Q: What does r2SCAN give for Au2ZnBi in P21/m?
A: The ΔH$_f$ is -0.09 eV per atom.

Task: estimate the r2SCAN result for HfP2O6 in Pa-3.
Answer: ΔH$_f$ -2.79 eV per atom

Task: estimate the PBEsol result for Ag1 Al2 Ru1 Ti2 in P$\bar{6}$m2, hexagonal.
Answer: ΔH$_f$ -0.38 eV per atom

Q: What does r²SCAN-L give for Al1 Li1 Se2 in I$\bar{4}$2d, tetragonal (remark: doubtful: it includes the strain energy of another functional's geometry)?
A: The ΔH$_f$ is -1.21 eV per atom.

Q: What does OFR2 give for Fe1 Nb1 P1 in Pnma, orthorhombic (remark: doubtful: it includes the strain energy of another functional's geometry)?
A: The ΔH$_f$ is -0.88 eV per atom.

Q: What does HSEsol give for B2 ScRh in Pm$\bar{3}$m, cubic?
A: The ΔH$_f$ is -1.25 eV per atom.
Experiment gives ScRh (Pm-3m) a formation enthalpy of -189 kJ/mol.

Q: What does r2SCAN give for Be1 S3 Si1 in P$\bar{4}$2m, tetragonal?
A: The ΔH$_f$ is -0.91 eV per atom.

Q: What does OFR2 give for Hg1 Mg3 S2 Te2 in P3m1, trigonal?
A: The ΔH$_f$ is -0.92 eV per atom.

Q: What does r2SCAN give for N2 Ta1 Y1 in P6$_3$/mmc, hexagonal?
A: The ΔH$_f$ is -1.64 eV per atom.

Q: What does PBEsol give for Te1 Ti1 in Pnma, orthorhombic?
A: The ΔH$_f$ is -0.74 eV per atom.

Q: What does r²SCAN+rVV10 give for PtCu2 in I41/amd?
A: The ΔH$_f$ is -0.15 eV per atom.

Q: What does r2SCAN give for ordered Zn$_{0.375}$Cd$_{0.625}$S in Pm, monoclinic?
A: The ΔH$_f$ is -0.85 eV per atom.

Q: What does r²SCAN+rVV10 give for Br5 Sn1 Y1 in P2$_1$/m, monoclinic?
A: The ΔH$_f$ is -1.54 eV per atom.

Task: estimate the r2SCAN result for Ni7Sn3 in C2/m.
Answer: ΔH$_f$ -0.08 eV per atom

Q: What does r²SCAN+rVV10 give for Cu1 Lu1 Te4 Zn2 in R3m, rhombohedral?
A: The ΔH$_f$ is -0.73 eV per atom.

Q: What does r2SCAN give for Cu1 F7 Rb3 in P4/mbm, tetragonal?
A: The ΔH$_f$ is -2.33 eV per atom.

Q: What does PBEsol give for Ca2 N2 Rh2 Si1 Sn1 in P2$_1$/m, monoclinic?
A: The ΔH$_f$ is -0.77 eV per atom.

Q: What does r²SCAN+rVV10 give for C22H12S in P21?
A: The ΔH$_f$ is 0.03 eV per atom.

Q: What does r²SCAN+rVV10 give for Sn2Sb2O5 in C2221?
A: The ΔH$_f$ is -1.53 eV per atom.

Task: estimate the HSEsol result for Be1 Hg3 Mg8 Se12 in P1, triclinic.
Answer: ΔH$_f$ -1.08 eV per atom

Q: What does r²SCAN+U give for Fe1 Mn1 O6 Ti2 in P1, triclinic?
A: The ΔH$_f$ is -2.72 eV per atom.

Task: estimate the r²SCAN+SOC result for As5 Ga3 In3 N1 in Pmm2, orthorhombic.
Answer: ΔH$_f$ -0.27 eV per atom

Task: estimate the r²SCAN+D3(BJ) result for La6 Mo1 O12 in R$\bar{3}$, rhombohedral.
Answer: ΔH$_f$ -3.47 eV per atom

Task: estimate the r²SCAN+U+rVV10 result for O3 Sb2 in Pccn, orthorhombic.
Answer: ΔH$_f$ -1.48 eV per atom
Experimentally, it has a formation enthalpy of -165.4 kcal/mol (orthorhombic).

Task: estimate the PBEsol result for Cu1 In2 Na1 Se4 in I$\bar{4}$2m, tetragonal.
Answer: ΔH$_f$ -0.55 eV per atom

Task: estimate the r2SCAN result for Cu6NbO8 in I422.
Answer: ΔH$_f$ -1.12 eV per atom

Task: estimate the PBEsol result for orthorhombic perovskite NaMgF$_3$.
Answer: ΔH$_f$ -3.23 eV per atom
As measured, it has a formation enthalpy of -1702 kJ/mol (powder, 298 K, precipitation calorimetry).

Task: estimate the r2SCAN result for Ca1 Te1 in P6$_3$/mmc, hexagonal.
Answer: ΔH$_f$ -1.89 eV per atom
Experimentally, Ca1 Te1 (B1, Fm-3m) has a formation enthalpy of -263.6 kJ/mol (298.15 K).

Q: What does r2SCAN give for Cs2 O19 Si8 Zn2 in C2, monoclinic?
A: The ΔH$_f$ is -2.78 eV per atom.

Task: estimate the PET-OMAD-S (machine-learned potential) result for C5 Ta1 Ti4 in I4/m, tetragonal.
Answer: ΔH$_f$ -0.94 eV per atom

Task: estimate the r2SCAN result for Nb6 Ni7 in R$\bar{3}$m, rhombohedral.
Answer: ΔH$_f$ -0.21 eV per atom

Task: estimate the r²SCAN+rVV10 result for NiTeSe in P3m1.
Answer: ΔH$_f$ -0.29 eV per atom